crystal; symmetry; system; method; bulk modulus K [GPa]; expt.
germanium (Ge); -; at 4 GPa; DFT (PBEsol); 87; Ge (diamond, Fd-3m) at ambient pressure: bulk modulus = 74.9 GPa (0 K)
FeCoAs; P-62m; -; r2SCAN meta-GGA; 161; -
orthorhombic indium gallium nitride (In2GaN3); Immm; -; DFT (PBEsol); 188; -
B2 AuMg; Pm-3m; -; PET-OMAD-S (machine-learned potential); 86; -
LaBi; Fm-3m; -; r²SCAN+rVV10; 53; bulk modulus = 52 GPa (rock salt (B1), powder, high-pressure synchrotron XRD)
orthorhombic scandium indium yttrium nitride (Sc2InYN4); Cmmm; -; PET-OMat-S (machine-learned potential); 168; -
B2 MoTa; -; on the lattice of WMo; DFT (PBEsol); 303; -
triclinic copper(I) sulfide (Cu2S); P-1; -; r2SCAN meta-GGA; 54; -